Computed values

Within DFT-r2SCAN, tetragonal LaGdCu2O2Te2 (space group P4mm) is found to have a cell volume per atom of 19.7 Å³ per atom. TaRuFeZn (space group F-43m) was studied in HISS, where its cell volume per atom equals 14.1 Å³ per atom. Co4PdPt (space group Cm) was studied in MACE-MPA-0 (machine-learned potential), where its cell volume per atom equals 12.8 Å³ per atom. Within DFT-r2SCAN, monoclinic Y4RuIn2 intermetallic (space group C2/m) is found to have a cell volume per atom of 26.9 Å³ per atom. tetragonal Mn2CoZn intermetallic (space group P4mm) ((100) in-plane biaxial strain of +0.75%) was studied in DFT-PBEsol (remark: doubtful), where its cell volume per atom equals 11.4 Å³ per atom. tetragonal KCdPO4 (space group I-4) was studied in DFT-PBEsol, where its cell volume per atom equals 17.8 Å³ per atom. Na2NiPd2 (space group C2/m) was studied in DFT-PBEsol, where its cell volume per atom equals 19.1 Å³ per atom. Within DFT-r2SCAN, tetragonal Zr2VAg intermetallic (space group P4/mmm) is found to have a cell volume per atom of 19.6 Å³ per atom. orthorhombic K2Al2O(OH)6 (space group Aea2) was studied in DFT-r2SCAN, where its cell volume per atom equals 11.2 Å³ per atom. TaCl4 (space group C2/m) was studied in r2SCAN+rVV10, where its cell volume per atom equals 24.2 Å³ per atom. Measurements on it find a volume of 24.57 Å³/atom (diffraction). Within PET-OMat-S+D3(BJ) (machine-learned potential), Al3PAsSb (space group C2221) is found to have a cell volume per atom of 23.7 Å³ per atom. Within PBEsol+D3(BJ), trigonal Ga3P2As (space group P3m1) ((0001) in-plane biaxial strain of +3%) is found to have a cell volume per atom of 21.8 Å³ per atom.